Simulation summary

r2SCAN+U run on MnSnF₆ (No. 225) finished: energy difference ΔE = E(AFM) − E(FM) with both states in the same structure = -7.5 meV per magnetic atom, change in E_AFM − E_FM per 1% volume expansion = 0.48 meV per magnetic atom, (V_↑↑ − V_↑↓)/V_↑↓ = 0.07 %, ratio of local moment magnitudes in the ferromagnetic state to those in the antiferromagnetic state = 1.00, relative decrease in the AFM stabilization energy for a 1% volume expansion = 6.4 %, energy of the ferromagnetic state relative to the antiferromagnetic state at the same geometry = 7 meV per magnetic atom
r2SCAN+rVV10 run on Na₂ThSb₂ (No. 164) finished: heat of formation = -0.79 eV/atom
r2SCAN run on La₂Lu₂IrAu₃ (No. 25), spin polarisation off finished: modulus of rigidity (G) = 26 GPa, Young's modulus E = 71 GPa
HSE06 run on tin dioxide (No. 154) finished: calculated minimum direct energy gap = 3.433 eV [expt.: SnO2 (P42/mnm): band gap = 3.6 eV (300 K, optical)]
PBE run on akimotoite (magnesium metasilicate) (No. 148), under an applied pressure of 3 GPa finished: cell volume per atom = 8.9 A^3/atom [expt.: MgSiO3 (R-3) at ambient pressure: volume = 8.75 Å³/atom (diffraction)]
LDA run on MgNiP (F-43m) finished: lowest optical-branch frequency at the BZ center (negative for an imaginary mode) = 228.0 cm-1
LDA run on zinc blende boron phosphide finished: calculated maximum gap around the Fermi energy = 1.194 eV, calculated energy of the lowest unoccupied state relative to the highest occupied state = 1.194 eV [expt.: band gap = 2.1 eV]
HSE06 run on CdGa4Sb4Se (R3m) finished: calculated E_g (direct) = 0.80 eV